B2 PdAl in Pm-3m, no spin
functional: PBE
formation energy: -0.86 eV/atom
observed: PdAl (phase not stated): formation enthalpy = -39 kcal/mol, or -0.846 eV/atom (298 K)

ScAsO4 in I41/amd, on the lattice of YAsO4
functional: r²SCAN+rVV10
theoretical lowest direct bandgap: 3.740 eV

Rb₃CrF₆ in #225
functional: the calculation of magnetocrystalline anisotropy (cubic symmetry alone, to second order)
MCA constant K from self-consistent r2SCAN calculations: 0.00 MJ/m³
self-consistent r2SCAN magnetic anisotropy energy per magnetic atom: 0.000 meV

cristobalite-type BPO4 in I-4, at 8 GPa
functional: MACE-MPA-0 (machine-learned potential)
atomic volume: 9.7 A^3/atom
observed: BPO4 (I-4) at ambient pressure: volume = 10.38 Å³/atom (diffraction)

NaBe4P3 in R-3m
functional: PBE
net magnetic moment μ: 0.00 μB per atom

hexagonal ScRuSi
functional: r²SCAN
net magnetic moment μ: 0.00 μB per atom

KPbBiF₆ in #174
functional: PBE
formation energy: -2.50 eV/atom

Ti₂B₂H in #166, without spin polarization
functional: r²SCAN
atomic volume: 8.9 A^3/atom

TaRhAl₂ in #123, at the lattice parameters of TaRhCo₂
functional: PBEsol
ρ(300 K): 8.9 μΩ·cm

Cd₂BeSeTe₂ in #119
functional: PBEsol
min. optical phonon freq. at Γ (imag. as negative): 39.00 cm^-1
κl,avg (300 K): 6.011 W/m·K
phonon thermal conductivity perpendicular to the c-axis at 300 K: 6.754 W/m·K
average lattice thermal conductivity of the isotopically pure crystal at 300 K: 6.174 W/m·K

B₂NP in #156
functional: GFN1-xTB (tight binding)
min. optical phonon freq. at Γ (imag. as negative): 267.0 cm^-1

NbCu in #194
functional: PW91
remark: doubtful
density of states within about 0.2 eV of the Fermi energy: 0.673 states/eV per atom

NaNiCrCl₆ in #163
functional: PBE
formation energy: -1.02 eV/atom

Rb5AgO2(CO3) in Pmm2
functional: r²SCAN
formation energy: -1.41 eV/atom

CdZnS2 in P-4m2, +2.4% biaxial strain in the (001) plane, other dimensions held
functional: Stillinger-Weber (force field)
remark: without LO-TO splitting
highest-frequency Γ mode without LO–TO splitting: 424 cm^-1

tetragonal GeO₂
functional: PBEsol
atomic volume: 9.4 A^3/atom
observed: volume = 9.22 Å³/atom (diffraction)

TlBiI₄ in #13
functional: HSE06
theoretical Eg^dir: 2.70 eV

rock-salt SrS in #225
functional: HSE06@PBE
theoretical lowest direct bandgap: 3.996 eV
observed: smallest direct gap = 4.83 eV (NaCl structure, 2 K, at X)

MgZnO2 in R3m, +2.25% uniaxial strain along [11-20]
functional: PBEsol
average transverse strain: -0.840 %

Hf₂CP in #164
functional: r²SCAN
theoretical band gap: 0.00 eV

LiCdBO3 in P-6
functional: r²SCAN+rVV10
ρ: 4.62 g/cc
signed distance to the hull of all other phases (positive above): -1 meV/atom
cohesive energy: 5.14 eV/atom
observed: density = 4.5 g/cm³ (hexagonal, single crystal)

Au₂O₃ in #43
functional: PBE0@PBE
theoretical band gap: 3.21 eV

rock-salt TiC, +1.6% isotropic strain within the (110) plane
functional: PET-OMAD-S (machine-learned potential)
min. optical phonon freq. at Γ (imag. as negative): 476.3 cm^-1

CsN₂ in #139
functional: MACE-MPA-0 (machine-learned potential)
atomic volume: 27.7 A^3/atom